Ag$_3$Zn$_2$Al (space group No. 65) by SG4 => volume 15.4 Å³ per atom
Y3MnAlS7 (space group P63) by r2SCAN meta-GGA => volume 20.8 Å³ per atom
Mg$_3$Y$_2$O$_6$ (space group No. 160) by MACE-MPA-0+D3(BJ) (machine-learned potential) => volume 13.8 Å³ per atom
alpha-AgSbS2 (space group C2/c), started as C2 by r2SCAN meta-GGA => volume 24.2 Å³ per atom [experiment: volume 23.17 Å³/atom (diffraction)]
alpha-silver aluminum oxide, (10$\bar{1}$0) in-plane biaxial strain of +2.4% by GGA-PBEsol => volume 11.4 Å³ per atom [experiment: unstrained AgAlO2 (P63/mmc): volume 11.09 Å³/atom (diffraction)]
BaY3 (space group P4/mmm) by GGA-PBEsol => volume 35.2 Å³ per atom
Si2C3 (space group I-4m2) by GGA-PBEsol => volume 9.4 Å³ per atom
laitakarite (Bi$_4$Se$_3$) (space group No. 166), (10$\bar{1}$0) in-plane biaxial strain of +1% by rVV10 => volume 32.2 Å³ per atom [experiment: unstrained Bi4Se3 (R-3m): volume 30.08 Å³/atom (diffraction)]
Cr$_2$TaNbC$_4$ (space group No. 160), R3m ordering, 20% unlike pairs by PET-OMat-S (machine-learned potential) => volume 10.0 Å³ per atom
GdRh (space group No. 221) by MACE-MPA-0 (a learned potential that was trained on PBE), at its own relaxed structure and not DFT's => volume 20.7 Å³ per atom [experiment: volume 20.27 Å³/atom (diffraction)]
CaMg$_3$ (space group No. 194) by PET-MAD-S 1.6 (machine-learned potential) => volume 26.9 Å³ per atom
OsPTe (space group No. 14) by r²SCAN+rVV10 => volume 18.7 Å³ per atom
C$_8$H$_{10}$Cl$_3$PTi (space group No. 2) by r²SCAN+rVV10 => volume 11.7 Å³ per atom [experiment: volume 12.17 Å³/atom (218 K, diffraction)]
Sc$_6$FeTe$_2$ (space group No. 189) by r2SCAN meta-GGA => volume 22.0 Å³ per atom
Ba3Ir2O9 (space group R-3m) by r2SCAN meta-GGA => volume 14.0 Å³ per atom
ErSeI (space group No. 59) by rVV10 (remark: not the ground state) => volume 34.6 Å³ per atom